Simulation summary

DFT-HSE06 gives Co$_2$B (I4/mcm) (under biaxial strain of -1.2% in the (001) plane) a computed band gap E$_g$ of 0.00 eV. Experiment gives unstrained Co2B (I4/mcm) a band gap of 0 eV (a metal, no gap).
DFT-HSE06 gives BaBi7Ti6O24 (P1) a computed band gap E$_g$ of 0.87 eV.
DFT-HSE06 predicts that Tl$_6$MoO$_{12}$ (R$\bar{3}$) has a computed band gap E$_g$ of 1.45 eV.
B3LYP predicts that cubic Mg$_2$Si (at the r²SCAN equilibrium geometry) has a computed band gap E$_g$ of 1.27 eV. As measured, it has a band gap of 0.77 eV (extrapolated to 0 K).
DFT-HSE06 gives Sn$_7$Ge$_{16}$MoO$_{48}$ (P1) a computed band gap E$_g$ of 2.08 eV.
DFT-r2SCAN gives Sc$_2$NiIr (P4/mmm) a computed band gap E$_g$ of 0.00 eV.
DFT-r2SCAN predicts that Hf$_3$Sn (I4/mmm) has a computed band gap E$_g$ of 0.00 eV.
DFT-HSE06 gives CoNiAl2 (Pmc21) (remark: doubtful: it relaxed to a cell whose proportions differ from the given one's by over 8%) a computed band gap E$_g$ of 0.00 eV.
TASK predicts that GaAs$_3$ (R3m) has a computed band gap E$_g$ of 0.00 eV.
DFT-HSE06 gives RbNaTlBi (R3m) a computed band gap E$_g$ of 0.71 eV.
GW (G0W0 from r2SCAN) gives CaInBr3 (R3m) a computed band gap E$_g$ of 5.74 eV.
LMBJ gives CaMgS$_2$ (Cmcm) a computed band gap E$_g$ of 3.93 eV.
DFT-HSE06 predicts that SrIn2O4 (Pnma) has a computed band gap E$_g$ of 3.46 eV. In experiments on it, the band gap is 3.6 eV (tunnel structure).
GW (G0W0 from r2SCAN) gives LaBiO3 (R-3) a computed band gap E$_g$ of 4.31 eV.
DFT-HSE06 gives alpha-Cr$_2$O$_3$ a computed band gap E$_g$ of 4.53 eV. Experimentally, it has a band gap of 3.5 eV (eskolaite).
DD-RSH-CAM with spin-orbit coupling predicts that ZnBe$_2$Te$_3$ (Cc) has a computed band gap E$_g$ of 2.70 eV.